## In4GaN5 (space group Cmc2_1, no. 36)
HSE06 results
theoretical minimum direct band gap: 1.05 eV
theoretical E_g (with SOC): 1.05 eV
experiment: Ga0.2In0.8N (alloy, P63mc): band gap 0.98 eV (film, 10 K, photoluminescence)

## Ba2SrMoO6 (space group P21/c)
HSE06 results
theoretical minimum direct band gap: 3.69 eV
theoretical E_g (with SOC): 3.60 eV

## CsK3Tl2Br6 (space group C2/m)
HSE06 results
theoretical minimum direct band gap: 4.54 eV
theoretical E_g (with SOC): 4.27 eV
theoretical spin-orbit-corrected direct band-gap energy: 4.27 eV

## RhBr2Cl (space group Fddd, no. 70)
HSE06 results
theoretical minimum direct band gap: 2.95 eV
theoretical E_g (with SOC): 2.83 eV

## Pb5SnSe6 (space group C2/m, no. 12)
HSE06 results
theoretical minimum direct band gap: 0.45 eV
theoretical E_g (with SOC): 0.00 eV

## Ba2InTiTe5 (space group Cmc2_1, no. 36)
HSE06 results
theoretical minimum direct band gap: 1.42 eV
theoretical E_g (with SOC): 1.41 eV

## CaLuCuSe2S (space group Cmcm, no. 63)
HSE06 results
theoretical minimum direct band gap: 2.32 eV
theoretical E_g (with SOC): 1.89 eV

## Mg3BeO4 (space group P1)
HSE06 results
theoretical minimum direct band gap: 6.23 eV
mass density: 3.44 g/cm³

## Bi4Te3S3 (space group R3m, no. 160)
HSE06 results
theoretical minimum direct band gap: 0.74 eV
experiment: Bi2Te1.5S1.5 (alloy, R-3m): band gap 0.2 eV (ARPES at 10-80 K)

## TiO(SeO4) (space group Pnma, no. 62)
HSE06 results
theoretical minimum direct band gap: 3.85 eV
theoretical E_g (with SOC): 3.85 eV

## TlOH (space group P2_1, no. 4)
HSE06 results
theoretical minimum direct band gap: 3.00 eV
theoretical E_g (with SOC): 1.63 eV
theoretical spin-orbit-corrected direct band-gap energy: 2.71 eV

## MoBO3 (space group R-3c, no. 167)
r2SCANh results
theoretical minimum direct band gap: 3.08 eV
theoretical E_g (with SOC): 2.86 eV
mass density: 5.16 g/cm³
ΔE vs. competing phases: -20 meV atom⁻¹

## La2Se3 (space group R-3c)
HSE06 results
theoretical minimum direct band gap: 3.22 eV
theoretical E_g (with SOC): 3.04 eV
experiment: La2Se3 (I-43d): band gap 2.3 eV

## Sr3NiRhO6 (space group R-3c, no. 167)
HSE06 results
theoretical minimum direct band gap: 1.53 eV

## ZrSnSe3S (space group Pmn2_1, no. 31)
HSE06 results
theoretical minimum direct band gap: 0.92 eV
theoretical E_g (with SOC): 0.33 eV
theoretical spin-orbit-corrected direct band-gap energy: 0.82 eV

## Sn2IF3 (space group Cmcm, no. 63)
HSE06 results
theoretical minimum direct band gap: 3.45 eV
theoretical E_g (with SOC): 3.12 eV
theoretical spin-orbit-corrected direct band-gap energy: 3.32 eV

## Hg4CdAs2I4 (space group P2_1, no. 4)
HSE06 results
theoretical minimum direct band gap: 1.63 eV
theoretical E_g (with SOC): 1.48 eV
theoretical spin-orbit-corrected direct band-gap energy: 1.48 eV

## CuAlTeSe (space group Cc, no. 9)
r2SCAN+rVV10 results
theoretical minimum direct band gap: 1.54 eV

## NaCrNpO6 (space group C2/c, no. 15)
r²SCAN results
theoretical minimum direct band gap: 0.28 eV
theoretical E_g (with SOC): 0.24 eV

## PtInSe3 (space group P-3m1, no. 164)
HSE06 results
theoretical minimum direct band gap: 1.03 eV

## Fr2KScI6 (space group Fm-3m)
HSE06 results
theoretical minimum direct band gap: 3.55 eV
theoretical E_g (with SOC): 3.33 eV
theoretical spin-orbit-corrected direct band-gap energy: 3.36 eV

## Li3FeO4 (space group I-43m, no. 217)
r2SCAN+U results
theoretical minimum direct band gap: 1.47 eV

## CaGd2Te4 (space group C2/m, no. 12)
HSE06 results
theoretical minimum direct band gap: 1.85 eV

## SrCa2MnCl8 (space group P2/m, no. 10)
HSE06 results
theoretical minimum direct band gap: 5.75 eV